Computed values

At the r2SCAN+rVV10 level, AgIn3Sb2Te2 in P-4m2, No. 115 shows a ΔH_f of -0.26 eV/atom. At the HSE06 hybrid DFT level, germanium monosulfide in Pmma, No. 51 shows a theoretical band-gap energy of 0.63 eV. When GeS (Pnma) is measured, the band gap is 1.6 eV. According to r2SCAN meta-GGA, stishovite (SiO2) in P42/mnm has a dE_g/dP of 52.5 meV/GPa, a theoretical volume deformation potential of the band gap a_V of -15.9 eV, a theoretical volume deformation potential of the minimum direct band gap of -15.9 eV and a bulk modulus of elasticity of 303 GPa. Experiment gives SiO2 (P42/mnm) a bulk modulus of 316 GPa (stishovite, adiabatic). At the r2SCAN meta-GGA level, VCrGe in Pnma, No. 62 shows an avg. Bader vol. (V) of 11.7 Å3, an avg. Bader vol. (Cr) of 12.3 Å3 and an avg. Bader vol. (Ge) of 18.5 Å3. At the r2SCAN+rVV10 level, Ca2Sn3O8 in C2/m, No. 12 shows a crystallographic density D_x of 5.25 g/cm³, an energy relative to competing phases of 32 meV atom⁻¹ and a cohesive energy of 5.30 eV/atom. At the r2SCAN with HSE06 band edges level, a hydrogen interstitial (H_i) in dicalcium germanide in Pnma, No. 62 (growth conditions most conducive to defect formation) shows a defect formation energy E^f for a mid-gap Fermi level of 0.64 eV. At the the study of a defect in HSE06 (with r2SCAN+rVV10's lattice and size correction) level, a hydrogen interstitial (H_i) in ordered NaIn0.4Ga0.6O2 in I-4, No. 82 shows a HSE06 defect acceptor level above the VBM of 3.74 eV and a formation energy of interstitial H⁺ at the valence band maximum (HSE06, relative to H2 gas) of -1.75 eV. At the r2SCAN meta-GGA level, RhPtCuGa in F-43m, No. 216 shows a Rh 4d projected DOS at the Fermi level (states/eV per Rh atom) of 0.63, a Pt 5d projected DOS at the Fermi level (states/eV per Pt atom) of 0.28, a Cu 3d projected DOS at the Fermi level (states/eV per Cu atom) of 0.16, a Ga 4s projected DOS at the Fermi level (states/eV per Ga atom) of 0.024 and a Ga 4p projected DOS at the Fermi level (states/eV per Ga atom) of 0.12. At the PET-MAD-S 1.6 (machine-learned potential) level, CdHgSTe in P3m1 (+1.5% biaxial strain in the (11-20) plane) shows a lowest zone-center optical phonon frequency (negative if imaginary) of 29.87 1/cm. At the HSE06 hybrid DFT level, CdHgZnTe3 in P3m1, No. 156 shows a theoretical widest DOS gap near the Fermi level E_F of 0.917 eV and a theoretical energy separation between the highest filled and lowest empty states of 0.917 eV. At the Boltzmann equation in r2SCAN+rVV10 level, CuInGeSe4 in I-4 shows an off-diagonal share of the lattice thermal conductivity at 300 K from r2SCAN Boltzmann transport of 1.35 %, a ratio of maximum to minimum directional lattice thermal conductivity at 300 K from the Boltzmann transport equation with the r2SCAN functional of 1.54, a smallest principal value of the lattice thermal conductivity tensor at 300 K from the Boltzmann transport equation with r²SCAN of 4.00 W/m·K, a r2SCAN BTE mode-averaged phonon linewidth normalized by frequency at 300 K of 1.38 % and a r²SCAN+rVV10 κ_l,avg at T = 300 K of 4.7 W/m·K. At the r2SCAN meta-GGA level, beta-lithium orthotantalate (T = 300 K) shows a cubic force at classical thermal amplitudes (% of harmonic) of 16, a 100 × τ_4ph⁻¹/τ_total⁻¹ for heat-carrying modes of 7 and a percentage contribution of tunneling to thermal conductivity of 23. At the r2SCAN+U+rVV10 level, K4LiFe3Cl14 in C2/m, No. 12 shows a largest site-resolved magnetic moment of 4.01 Bohr magnetons, a magnetization of 0.00 T and a magnetic energy difference ΔE = E_other − E_FM (lowest-energy other order) of -74 meV per magnetic atom. According to r2SCAN shifted to the HSE06 gap, Tl2Ba3PuO9 in P-3m1, No. 164 has a refractive index in the long-wavelength limit of 2.28, an ε_∞ of 5.21, an index of refraction at 589 nm of 2.46, a long-wavelength Δn of 0.010, a birefringence value (Δn) at λ = 589 nm of 0.058 and a photon energy hν at the 1 per micron onset of direct absorption of 2.24 eV. At the HISS level, Pd2AuZn3 in P4/mmm, No. 123 (at 10 GPa) shows an electronic density of states near the Fermi level (within about 0.2 eV) of 0.181 states/eV per atom. At the r2SCAN meta-GGA level, Li3NbO4 in P2/c shows a Fröhlich polaron constant α of conduction electrons of 3.87, an e⁻ polaron binding energy of 336 meV, an electron polaron mass of 4.8 m0 and an average longitudinal optical (LO) phonon energy of 82 meV. According to r2SCAN+U+rVV10, Mn3SnCl8 in R-3m, No. 166 has a 3d orbital population per Mn atom (occupied states) of 5.2, a centre of gravity of the occupied Mn 3d states with respect to the top of the valence band of -3.66 eV, a 5s orbital population per Sn atom (occupied states) of 2.0, a centre of gravity of the occupied Sn 5s states with respect to the top of the valence band of -4.57 eV, a 5p orbital population per Sn atom (occupied states) of 1.4 and a 3p orbital population per Cl atom (occupied states) of 5.6. At the AM05 level, Ba4Ru3O10 in Cmce shows a unit-cell edge length a of 5.715 angstrom, a b-axis lattice constant of 13.223 angstrom and a c of 12.991 angstrom. In experiments on it, a = 5.776, b = 13.271, c = 13.083 Å (single crystal, 295 K, single-crystal X-ray diffraction, on the paper's own axes). According to HSE06 hybrid DFT, ordered Mg0.5Cd0.5Te in Amm2, No. 38 (+3% strain along the [010] axis, no transverse cell relaxation) has a mean nearest-neighbour distance of 2.829 angstrom, a distance from tellurium to the closest atom in its first coordination shell of 2.818 angstrom and a longest Te bond length in the first coordination shell of 2.951 angstrom. At the r2SCAN meta-GGA level, CeY2NpO8 in Pmmm, No. 47 shows an electron effective mass along a of 3.2 m0, an electron effective mass along b of 4.1 m0 and a c-axis electron effective mass of 13 m0. At the HSE06 hybrid DFT level, interstitial F at the C49-TiSi2(021)/Si(110) interface (1.19×10¹⁴ atoms/cm²) (remark: another sort of site lies lower; an idealized interface; the same calculation in r2SCAN failed its lab check) shows a Schottky barrier height for electrons of 0.43 eV and a hole Schottky barrier height of 0.72 eV. At the r2SCAN+rVV10 level, C7H7ClN2 in Cc, No. 9 shows an electron effective mass along a direction 9° from [001] of 1.1 m0, a m_n* at 9° to the bc-plane normal of 3.2 m0 and an electron effective mass along b of 17 m0. According to HSE06 hybrid DFT, MgBe3O4 in P1 has a magnetic moment of 0.00 μB per atom. According to r2SCAN meta-GGA, Cu2ZnIn2S5 in Cm has a static dielectric constant of 11.2.